Simulation summary

| Crystal | Space group | Case | Functional | Remark | Result | expt. |
|---|---|---|---|---|---|---|
| VWMoRu | F-43m | (110) surface, 4.3 Å film | HSE06 | - | computed band gap 0.00 eV | - |
| BaSrGaSi | Amm2 | - | r2SCAN | - | mean Bader charge (Ba) 1.14 e; mean Bader charge (Sr) 1.31 e; mean Bader charge (Ga) -1.03 e; mean Bader charge (Si) -1.42 e | - |
| defect chalcopyrite zinc thiogallate | - | S vacancy (V_S) | HSE06 | further charges may be stable | transition level above valence band (+2/0) 1.32 eV; transition level below conduction band (+2/0) 2.23 eV; transition level above valence band (0/-2) 2.95 eV; transition level below conduction band (0/-2) 0.60 eV | - |
| rhombohedral Ba2BiTaO6 | - | Ni atom occupying a Bi lattice site (Ni_Bi), substituted fraction x = 1/4 | PBEsol | doubtful: the moment doesn't fit the electron count, so bands are partly filled on this k-mesh | computed widest gap near the Fermi level 1.277 eV; computed gap between filled and empty levels 0.000 eV | Ba2BiTaO6 (R-3): band gap 3.2 eV (film, 40 nm, optical absorption) |
| TiNbAuZn | Pmmm | - | r2SCAN | - | reflectance (450 nm) 48 %; reflectance (550 nm) 50 %; reflectance (633 nm) 54 %; reflectance (650 nm) 55 % | - |
| Mg4In2N | I41/amd | (001) surface, ending in In over Mg | r2SCAN | - | outer atoms move out from slab middle (In) 0.03 Å | - |
| Ni8GaP2 | P-1 | - | r2SCAN | - | plasma frequency 3.27 eV; rms Fermi velocity 2.76 ×10⁵ m/s; resistivity times mean free path 13.4 ×10⁻¹⁶ Ω m²; lowest plasma frequency 2.64 eV; highest plasma frequency 3.96 eV; resistivity times mean free path along best axis 9.35 ×10⁻¹⁶ Ω m² | - |
| Ba2Co(SeO3)2Cl2 | Pnnm | - | r2SCAN+U shifted to the HSE06 gap | - | refractive index at long wavelengths 1.84; electronic permittivity 3.37; refractive index at 589 nm 1.86; birefringence at long wavelengths 0.068; birefringence at 589 nm 0.074; Abbe number 42 | - |
| CeIn2GaI6 | R3 | - | r2SCAN+U | - | energy above hull 64 meV/atom; density 4.34 g/cm³ | - |
| Ti2NbGe6 | C222 | - | r2SCAN | - | interband ε2 (3 eV) 20; interband ε2 (5 eV) 17 | - |
| Ba5Ga2N4 | Cmce | - | r2SCAN+rVV10 | - | log moment slope with log volume 0.52; hydrostatic bulk modulus 42.8 GPa | - |
| Fr2KLaCl6 | Fm-3m | - | r2SCAN+rVV10 shifted to the HSE06 gap | - | refractive index at long wavelengths 1.65; electronic permittivity 2.71; refractive index at 589 nm 1.67; Abbe number 42; onset of direct absorption at 1 per μm 6.33 eV; computed onset above band gap 0.11 eV | - |
| Rb3Y2PaS6 | C2/m | - | r2SCAN+rVV10 | - | electrons per atom (filled shells, Rb 4p) 6.0; band centre from the Fermi level (filled shells, Rb 4p) -12.93 eV; electrons per atom (filled shells, Y 4d) 1.8; electrons per atom (filled shells, Pa 6d) 2.4; electrons per atom (filled shells, Pa 5f) 1.8; band centre from the Fermi level (filled shells, Pa 5f) -1.72 eV | - |
| Ag2CdSiSe2S2 | Pc | - | r2SCAN | - | density 5.00 g/cm³; energy above competing phases 16 meV/atom; cohesive energy 3.32 eV/atom | - |
| Ag2GeTe2S | Cmc21 | Ni atom occupying a Ge lattice site (Ni_Ge) | r2SCAN+rVV10 with HSE06 band edges | further charges may be stable | transition level above valence band (0/-1) 0.07 eV; transition level below conduction band (0/-1) 0.62 eV; transition level above valence band (-1/-2) 0.49 eV; transition level below conduction band (-1/-2) 0.20 eV | - |
| CaLaAuGa | F-43m | - | r2SCAN | - | interband ε2 (3 eV) 4.7; interband ε2 (5 eV) 5.0 | - |
| Sr9Cu2Zn4O14 | C2/m | Li on Sr's site, site 4i at 0.19 0 0.07, in the growth that favours it most | r2SCAN with HSE06 band edges | further charges may be stable | formation energy with Fermi level at valence band top (charge +1) 2.32 eV; formation energy with Fermi level at valence band top (charge 0) 1.47 eV; formation energy with Fermi level at valence band top (charge -1) 2.60 eV | - |
| (NH4)2HPO3·H2O | P21/c | - | r2SCAN+rVV10 | - | electrons per atom (filled shells, N 2p) 4.3; band centre from the valence band top (filled shells, N 2p) -6.47 eV; electrons per atom (filled shells, H 1s) 0.5; band centre from the valence band top (filled shells, H 1s) -6.30 eV; electrons per atom (filled shells, P 3p) 1.5; band centre from the valence band top (filled shells, P 3p) -4.66 eV | - |
| Rb2HfI5Br | I4mm | - | r2SCAN+rVV10 | - | volume 40.6 Å³ per atom | - |
| ScRu2Al2 | P4/mbm | - | r2SCAN | - | plasma frequency 3.79 eV; rms Fermi velocity 4.99 ×10⁵ m/s; resistivity times mean free path 18.1 ×10⁻¹⁶ Ω m²; lowest plasma frequency 3.77 eV; highest plasma frequency 3.83 eV; resistivity times mean free path along best axis 15.1 ×10⁻¹⁶ Ω m² | - |
| In6P4SbAs | Cm | biaxially strained by +3% in the (010) plane, cell otherwise fixed | r2SCAN | - | lowest optical phonon at the zone centre (negative if imaginary) 40.16 cm⁻¹ | - |
| Ca2Mg3Pd2 | C2/m | - | r2SCAN | - | elastic constant (C46) 0.9 GPa | - |
| CaCu2F6 | C2/m | - | r2SCAN | - | elastic constant (C44) 29.5 GPa; elastic constant (C55) 26.2 GPa; elastic constant (C66) 7.4 GPa; elastic constant (C15) 1.4 GPa; elastic constant (C25) 11.4 GPa; elastic constant (C35) -5.1 GPa | - |
| Be2BCN | Pmmn | - | r2SCAN | - | shear modulus 159 GPa; Young's modulus 373 GPa | - |
| Mg2SBr2 | P-3m1 | - | r2SCAN+rVV10 | - | distance to the next valence band 0.00 eV | - |
| theta-tantalum nitride | - | electron carriers | HSE06 + SOC | - | highest power factor over relaxation time (with a coefficient of at least 100 microvolt per K, 300 K) 8.7 ×10¹⁰ W/(m K² s) | - |
| a-C:H (28 at.% H, ρ = 2.498 g/cm³) | - | - | r2SCAN+rVV10 | a learned potential made the glass; the glass is under strong stress | pressure 15.7 GPa | - |
| vanadium antimonate (VSbO4) | I41md | (100) face, O termination above VSbO2 | r2SCAN | - | moment within spheres of topmost atoms (V) 0.84 μB | - |
| Tl3Mg2SnCl9 | P-3m1 | - | r2SCAN+rVV10 shifted to the HSE06 gap | - | onset of direct absorption at 1 per μm 4.18 eV; computed onset above band gap 0.29 eV; onset of direct absorption at 10 per μm 4.83 eV; direct absorption at 589 nm 0.00 per μm; efficiency of an ideal solar cell 0.5 μm thick by direct absorption 0.0 % | - |
| Co2Si | P-62m | on the lattice of Pd2Si | r2SCAN+rVV10 | - | net magnetic moment 1.05 μB per atom | - |
| Ca3PtIn5 | P-62m | - | r2SCAN | - | interband ε2 (3 eV) 9.1; interband ε2 (5 eV) 4.1 | - |
| ScSe on top of InAs(001) | - | - | r2SCAN with HSE06 band edges | this method failed its lab check | electron barrier -0.32 eV; hole barrier 0.57 eV | - |